Task: estimate the HSE06 result for CaY$_2$Se$_2$S$_2$ [P2/m].
Answer: calculated E$_g$ 2.35 eV

Q: What does r2SCAN+D3(BJ) give for Cd$_2$Zn$_3$Ga$_3$ [R32] ((0001) biaxial strain, ε = +1%)?
A: The calculated E$_g$ is 0.00 eV.

Task: estimate the r2SCAN+rVV10 result for NpO$_2$Br$_2$ [I4/mmm].
Answer: calculated E$_g$ 1.14 eV

Q: What does LDA give for SeF$_6$ [Im-3m] (at 6 GPa)?
A: The calculated E$_g$ is 4.12 eV.

Q: What does HSE06 give for YMoN$_3$ [Ama2] ((010) biaxial strain, ε = +1.5%)?
A: The calculated E$_g$ is 1.98 eV.

Task: estimate the HSE06 result for TlFeTeO$_6$ [P-31c].
Answer: calculated E$_g$ 1.91 eV

Q: What does r2SCAN+SOC give for PdCuSn4 [P4/mmm]?
A: The calculated E$_g$ is 0.00 eV.

Q: What does HISS give for Sc4ZrN4 [I4/m]?
A: The calculated E$_g$ is 0.00 eV.

Q: What does r2SCAN+U give for CrCm$_2$SbO$_7$ [Imma]?
A: The calculated E$_g$ is 1.84 eV.

Task: estimate the HSE06 result for KPtO$_6$I [P312].
Answer: calculated E$_g$ 3.49 eV

Task: estimate the HSE06 result for Sr$_3$AgPtO$_6$ [R-3c].
Answer: calculated E$_g$ 0.32 eV

Task: estimate the HSE06 result for BiCuW$_2$O$_8$ [P-1].
Answer: calculated E$_g$ 2.37 eV
As measured, it has a smallest direct gap of 1.97 eV (triclinic, powder, steady-state photoluminescence).

Task: estimate the GW (G₀W₀@HSE06) result for Ba3PbCl4F4 [P4mm].
Answer: calculated E$_g$ 7.94 eV

Task: estimate the HSE06 result for CaZnSnF$_6$ [P312].
Answer: calculated E$_g$ 4.87 eV

Task: estimate the HSE06 result for YBi3O6 [R-3].
Answer: calculated E$_g$ 3.51 eV

Task: estimate the HSE06 result for a chemically disordered alloy of Cu$_{0.5}$Ag$_{0.5}$GaSe$_2$ [I-42d].
Answer: calculated E$_g$ 1.31 eV

Q: What does r2SCAN give for ZrMoS$_4$ [Pm] ((001) biaxial strain, ε = +1.5%)?
A: The calculated E$_g$ is 0.00 eV.

Task: estimate the HSE06 result for NaAgAlF$_6$ [P4$_2$nm].
Answer: calculated E$_g$ 2.50 eV

Q: What does GW (G₀W₀@r2SCAN) give for Al$_2$WO$_6$ [P4$_2$/mnm]?
A: The calculated E$_g$ is 3.55 eV.

Task: estimate the MN12-SX result for 1T-HfSe2 [P-3m1] (+1.5% uniaxial strain along [0001]).
Answer: calculated E$_g$ 1.32 eV
In experiments on HfSe2 (P-3m1), the band gap is 1.13 eV (n-type).

Q: What does r2SCAN give for Mg2ZrZn6 [P6/mmm]?
A: The calculated E$_g$ is 0.00 eV.

Task: estimate the HSE06 result for Ni2RhTe3 [P21/m].
Answer: calculated E$_g$ 0.00 eV

Task: estimate the HSE06 result for Lu2Si2O7 [P-1].
Answer: calculated E$_g$ 6.36 eV
Experiment gives Lu2Si2O7 (C2/m) an optical gap of 7.15 eV (10 K, exciton peak in synchrotron VUV luminescence excitation).

Task: estimate the r2SCAN+rVV10 result for AgRuS3 [P21] (no spin).
Answer: calculated E$_g$ 0.00 eV